Calculated properties

r²SCANh gives TiPoO₄ (P2₁2₁2) an atomic volume of 12.4 Å3/atom. r2SCAN predicts that Ag₅Ga₂Sn (Immm) has an atomic volume of 18.3 Å3/atom. r2SCAN predicts that In₁₀SnS₁₄ (Pm) has an atomic volume of 23.8 Å3/atom. r2SCAN gives KNaNbOF5 (Pna21) an atomic volume of 15.8 Å3/atom. As measured, it has a volume of 15.75 Å³/atom (153 K, diffraction). r²SCAN+rVV10 gives Cs2ScTe3 (Cmcm) an atomic volume of 42.8 Å3/atom. r2SCAN gives BaSrSn2 (Pmc21) an atomic volume of 37.3 Å3/atom. r2SCAN predicts that Eu3BeO5 (Pnma) has an atomic volume of 12.2 Å3/atom. In the lab, Eu3BeO5 (P21/c) shows a volume of 12.28 Å³/atom (diffraction). r2SCAN predicts that NaGeSb (P6₃mc) ((0001) biaxial strain, ε = -1%) has an atomic volume of 27.5 Å3/atom. r2SCAN predicts that Hf₃NiO (Cmcm) has an atomic volume of 15.4 Å3/atom. PBEsol predicts that ordered In₀.₂Ga₀.₄Al₀.₄As (I4̄m2) (uniaxial strain ε = +1.5% along [110]) has an atomic volume of 23.9 Å3/atom. r²SCAN+D3(BJ) gives WMo₂Se₆ (P6̄m2) ((0001) biaxial strain, ε = -3%) an atomic volume of 20.1 Å3/atom. PBEsol gives LaZrPO₆ (P312) an atomic volume of 12.6 Å3/atom. r2SCAN predicts that ZrRuRhGa (F4̄3m) has an atomic volume of 15.4 Å3/atom. r2SCAN predicts that Y2IrSi (Amm2) has an atomic volume of 22.0 Å3/atom. r2SCAN gives PrBiCu₂O₂S₂ (P4mm) an atomic volume of 16.4 Å3/atom. r2SCAN predicts that Hf3IrAl3Si2 (P-62m) has an atomic volume of 16.4 Å3/atom. HSEsol predicts that Fe₄Ir₂GaGe (P4̄m2) has an atomic volume of 13.0 Å3/atom. r2SCAN gives SrLaAu4Sn4 (P4/nmm) (2 + 2 superlattice) an atomic volume of 24.9 Å3/atom. r2SCAN gives Li₂MgSbS₄ (Imma) an atomic volume of 18.3 Å3/atom. HSE06 predicts that B1 columbium carbide has an atomic volume of 11.0 Å3/atom. As measured, NbC (Fm-3m) has a volume of 11.16 Å³/atom (diffraction). r2SCAN gives Tl₂ZnSnO₆ (Pna2₁) (without spin polarization) an atomic volume of 13.3 Å3/atom. r²SCAN+SOC predicts that Zr₂TiZn (P4₂/mmc) has an atomic volume of 19.2 Å3/atom. HSEsol gives Ba2Cu3VS6 (C2/c) an atomic volume of 21.1 Å3/atom. PBEsol gives Nb₂Co₂In (P4/mbm) an atomic volume of 14.9 Å3/atom. r2SCAN gives Ir₃Si₅ (P2₁/c) an atomic volume of 14.8 Å3/atom. r2SCAN gives Fe₂Co₅Ir (I4/mmm) an atomic volume of 11.7 Å3/atom. PBEsol predicts that PbGe₃Te₄ (R3m) has an atomic volume of 28.7 Å3/atom. r2SCAN gives Zn₃GaCr₈S₁₆ (R3m) an atomic volume of 17.9 Å3/atom. r2SCAN gives Ba3RuO6 (P21/c) an atomic volume of 16.7 Å3/atom. PBEsol gives ZrPd (P4/nmm) an atomic volume of 18.1 Å3/atom. r2SCAN predicts that NiCu₄Ga (C2/m) has an atomic volume of 11.7 Å3/atom. MACE-MPA-0 (machine-learned potential) predicts that dicalcium cuprate (Immm) (pressure: 15 GPa) has an atomic volume of 11.6 Å3/atom. In experiments on Ca2CuO3 (Immm) at ambient pressure, the volume is 12.56 Å³/atom (diffraction).